Simulation summary

crystal; symmetry; system; theory; calculated E_g (direct) [eV]; measured
CsBaIrH6; F-43m; (110) surface, 8.8 Å film; GGA-PBEsol; 2.381; -
(010) orthorhombic GaAgS2 surface; -; 7.9 Å slab; HISS; 3.361; GaAgS2 (Pna21): band gap = 2.7 eV (nanostructure, 295 K, optical absorption)